First-principles data

- Ta₂GeB (space group No. 194): GGA-PBEsol bulk elastic modulus 207 GPa
- CaBi₂Te₄ (space group No. 166): r2SCAN+rVV10 bulk elastic modulus 31 GPa
- γ′-trinickel aluminide (space group No. 221): BEEF-vdW bulk elastic modulus 173 GPa; vs experiment: bulk modulus 173.9 GPa (L1_2)
- NiCu₅ (space group No. 65): r²SCAN bulk elastic modulus 174 GPa
- Ca₂V₃O₈ (space group No. 12): r2SCAN+U bulk elastic modulus 132 GPa
- Y₅Al₄ (space group No. 12): r²SCAN bulk elastic modulus 60 GPa
- Sr₈In₂Ga (space group No. 12): r²SCAN bulk elastic modulus 20 GPa
- Y₄RhAl₃ (space group No. 25): r²SCAN bulk elastic modulus 66 GPa
- PbHfSe₃ (space group No. 62): r2SCAN+rVV10 bulk elastic modulus 34 GPa
- Y₄As₂PS (space group No. 10): r²SCAN bulk elastic modulus 88 GPa
- Ba₂SbH (space group No. 166): r2SCAN+rVV10 bulk elastic modulus 24 GPa
- BaCO₃ (barium carbonate) (space group No. 59): r²SCAN bulk elastic modulus 67 GPa; vs experiment: BaCO3 (witherite, Pnma): bulk modulus 50 GPa (isothermal, pressure derivative assumed 4, DAC compression)
- brucite magnesium hydroxide (space group No. 164): PBE0 bulk elastic modulus 45 GPa; vs experiment: bulk modulus 46 GPa (Brillouin scattering)
- TaVP (space group No. 62): r²SCAN bulk elastic modulus 241 GPa
- hübnerite (manganese tungstate): r2SCAN+rVV10 bulk elastic modulus 146 GPa; vs experiment: bulk modulus 131 GPa (single crystal, high-pressure single-crystal diffraction of Macavei and Schulz)
- SrBiMn₂ScO₃ (space group No. 107): r²SCAN bulk elastic modulus 81 GPa
- TiRh₂Al₈ (space group No. 71): r²SCAN bulk elastic modulus 130 GPa
- NiV2O6 (space group P-1): r2SCAN+U bulk elastic modulus 108 GPa
- CaAu2In (space group Fm-3m): r²SCAN bulk elastic modulus 72 GPa
- calcium magnesium orthosilicate olivine: MS2 bulk elastic modulus 109 GPa; vs experiment: bulk modulus 113 GPa (olivine, single crystal, 300 K, isothermal, K' fixed at 4, natural sample with minor Fe, high-pressure X-ray diffraction)
- Ca₂FeNb₂O₈ (space group No. 15): r2SCAN+U bulk elastic modulus 110 GPa
- Hf₂WC₃ (space group No. 71): r²SCAN bulk elastic modulus 291 GPa
- Hf₃NbAl₈ (space group No. 160): r²SCAN bulk elastic modulus 133 GPa
- CaPd₃As₂ (space group No. 12): r²SCAN bulk elastic modulus 109 GPa